Computed values

Q: What does r2SCAN give for the (110) surface of Ag2MgGeS4 (#31) (outermost layer Mg, subsurface S)?
A: The tensile surface stress averaged over directions is -0.2 N/m.

Task: estimate the r2SCAN result for La6Co2In (#12).
Answer: net magnetic moment 0.00 μB per atom

Task: estimate the r2SCAN result for Sr(OH)I (#62).
Answer: electron Frohlich coupling 2.62, electron polaron binding 67 meV, electron polaron mass 0.54 m_e, hole Frohlich coupling 5.70 and mean longitudinal polar phonon 25 meV

Q: What does r2SCAN+rVV10 give for CuInP2Se6 (#163)?
A: The formation energy is -0.29 eV per atom.

Task: estimate the PBEsol result for HoTlSe2 (R-3m).
Answer: density of states within about 0.2 eV of the Fermi level 1.659 states/eV per atom, mean Fermi velocity 0.394 10⁵ m/s, spin polarisation near the Fermi level -95.04 % and largest spin moment on one atom 3.746 μB

Task: estimate the r2SCAN result for CaPtGa (#189) (remark: metallic, and in good metals electrons carry most of the heat).
Answer: bulk over shear modulus 3.47, longitudinal sound speed 3.79 km/s, transverse sound speed 1.73 km/s, mean sound speed 1.95 km/s, Debye temperature 215 K and minimum lattice thermal conductivity 0.55 W/(m K)

Task: estimate the r2SCAN result for Ca3Rh2Ag (#123).
Answer: mean Bader basin volume (Ca) 13.4 Å³, mean Bader basin volume (Rh) 28.3 Å³ and mean Bader basin volume (Ag) 30.9 Å³

Q: What does r2SCAN give for Ti9InGa2 (#123)?
A: The bulk modulus is 111 GPa.

Task: estimate the MS-B86bl result for Ti6Tl2O (#225).
Answer: volume 16.4 Å³ per atom

Task: estimate the HSE06 result for the H-Na pair (H_{i}–Na_{Cu}) in Cu2O (#224) (remark: Na_Cu–H_i(-1) is lower with its parts further apart).
Answer: net spin moment (charge -1) 0 μB

Task: estimate the PBE0 result for S on O's site next to interstitial N in monoclinic HfO2 (P21/c) (remark: S_O–N_i(+1) can rearrange into a lower defect; S_O–N_i can rearrange into a lower defect; N_i can rearrange into a lower defect; a level of S_O–N_i may be missing).
Answer: binding energy (positive if they attract) (S_O(0) + N_i(+1) → S_O–N_i(+1)) 1.17 eV

Task: estimate the r2SCAN result for Mg4SiS6 (#9).
Answer: strongest Raman line 427 cm-1, strongest Raman line percent of area 29, strongest Raman line efficiency 260 ×10⁻⁹ per cm per sr, total Raman efficiency 910 ×10⁻⁹ per cm per sr and mean electronic permittivity 4.22

Q: What does HSE06 give for the random-alloy phase of SiSSe (#72)?
A: The calculated band gap is 3.13 eV.

Q: What does r2SCAN give for Ba2CdH6 (P-3m1)?
A: The volume is 14.6 Å³ per atom.

In experiments on ZnAs2 (P21/c), the volume is 23.29 Å³/atom (diffraction).
Q: What does r2SCAN+rVV10 give for monoclinic ZnAs2?
A: The volume is 22.9 Å³ per atom.

Q: What does HISS give for the (101) surface of La2Zr2O5Te2 (#139) (film thickness 12.2 Å)?
A: The surface ionization energy is 3.66 eV.

Q: What does r2SCAN give for PaRuGa2 (#11)?
A: The reflectance (450 nm) is 53 %, the reflectance (550 nm) is 55 %, the reflectance (633 nm) is 53 % and the reflectance (650 nm) is 53 %.

Task: estimate the PBEsol+D3 result for AgAlPbSe4 (#82).
Answer: calculated band gap 0.49 eV

Q: What does r2SCAN give for LaSiP (#63)?
A: The states at the Fermi level is 0.21 per eV per atom.

Q: What does r2SCAN give for olivine-type Ca2SiS4?
A: The density is 2.27 g/cm³, the energy above competing phases is -41 meV/atom and the cohesive energy is 4.71 eV/atom.

Task: estimate the MACE-MPA-0 (machine-learned potential) result for Cl substituting for O (site 5 of 7) in LaTi3O7 (P21/m) (1 in 28).
Answer: substitution energy 4.13 eV

Task: estimate the r2SCAN+U result for LaMnGeO5 (#55).
Answer: largest atomic moment 3.30 μB, magnetisation 0.00 T and lead of parallel spins over the best other order -51.2 meV per magnetic atom

Task: estimate the r2SCAN result for substitutional Li on the Pd site (next to 8 Pd and 4 Pt) in Pt2Pd3 (#139) (on 1 of 15 sublattice sites).
Answer: density of states within about 0.4 eV of the Fermi level 1.439 states/eV per atom

Q: What does r2SCAN give for BaHgIn3 (#107)?
A: The permittivity at 633 nm (ε1) is -3.3 and the permittivity at 633 nm (ε2) is 20.